DFT results

DFT (r2SCAN) gives CdSiN2 in R-3m a volume of 16 Å³/atom.
r²SCAN+SOC gives SrCaSe₆ in #81 a volume of 25 Å³/atom.
r²SCAN+rVV10 predicts that Sr3Ca5Te8 in R-3m has a volume of 34 Å³/atom.
Experiment gives Sr2MnGe2OS6 (P-421m) a volume of 23.42 Å³/atom (293 K, diffraction). DFT (r2SCAN) predicts that melilite-type Sr₂MnGe₂OS₆ (spins alternating (100) planes) has a volume of 24 Å³/atom.
r²SCAN+rVV10 gives C₁₂H₁₇NOZn in #2 a volume of 9 Å³/atom.
In the lab, RbNdO2 (R-3m) shows a volume of 18.70 Å³/atom (diffraction). DFT (r2SCAN) gives RbNdO₂ in #166 a volume of 19 Å³/atom.
In experiments on BaSn2S3 (P21/m), the volume is 26.70 Å³/atom (diffraction). r²SCAN+rVV10 predicts that BaSn2S3 in Pm has a volume of 27 Å³/atom.
TM gives Tl2SCl4IBr in I4mm a volume of 27 Å³/atom.
DFT (r2SCAN) predicts that BaPb₃O₄ in #107 (remark: doubtful: it relaxed to a cell whose proportions differ from the given one's by over 8%) has a volume of 21 Å³/atom.
BEEF-vdW predicts that Ta₂SnS₄Se₂ in #156 has a volume of 23 Å³/atom.
rMS-RPBEl gives ScCr₂Ge₂ in #139 a volume of 17 Å³/atom.
DFT (r2SCAN) gives ZrAl3-type Pd3In in I4/mmm a volume of 16 Å³/atom.
vdW-DF2 predicts that Sr₃Mg₂Ag₂Bi₄ in #164 (+2.4% biaxial strain in the (0001) plane) has a volume of 35 Å³/atom.
DFT (LDA) gives URhGa₅ in #123 a volume of 17 Å³/atom.
r²SCAN+rVV10 predicts that ZnTi₂GeS₆ in #31 has a volume of 21 Å³/atom.
DFT (r2SCAN) gives KHf₈B₁₈ in #191 a volume of 10 Å³/atom.